Formula; Space group; Case; experiment; Method; Remark; Result
ordered ZnSn₀.₅Ge₀.₅O₃; R3; -; -; GGA-PBE; doubtful; mh* (harmonic average over directions) 2.459 mₑ
cesium hexabromobismuthate(III); P2₁/c; -; -; GGA-PBE; -; "mass density 3.83 g cm⁻³; energy relative to the most stable decomposition products -7 meV atom⁻¹; atomisation energy per atom 2.74 eV atom⁻¹"
cesium iron oxide (CsFeO₂); I-42d; start: r²SCAN; -; G0W0@r²SCAN; -; "r2SCAN+G0W0 band gap 4.20 eV; minimum spin-conserving direct band gap (r2SCAN+G0W0) 4.23 eV; spin splitting of the conduction band edge (r2SCAN+G0W0) 0.00 eV; valence band edge spin splitting (G0W0 on r2SCAN) 0.00 eV"
NaSrBN₂; Aem2; -; -; r²SCAN; -; "electronic dielectric constant 3.54; wavenumber of the lowest optical phonon at the Γ point 69 1/cm; wavenumber of the highest vibrational mode at the Brillouin zone center with TO–LO splitting 1796 1/cm; mean wavenumber of the polar vibrational modes 173 1/cm"
sodium manganese chromium chloride (NaMnCrCl₆); P-31c; -; -; GGA-PBE; -; calculated bandgap 1.26 eV
EuMo6S8; R-3; -; volume 18.62 Å³/atom (112 K, diffraction); r²SCAN; -; average volume per atom 18.9 A^3/atom
lithium palladium oxide (Li₂PdO₂); Immm; -0.75% strain applied along the [010] axis; -; PBE0@PBE; -; calculated direct gap Eg,dir 4.464 eV
Na2SeO4; Fddd; -; -; r²SCAN; -; calculated minimum direct energy gap 4.44 eV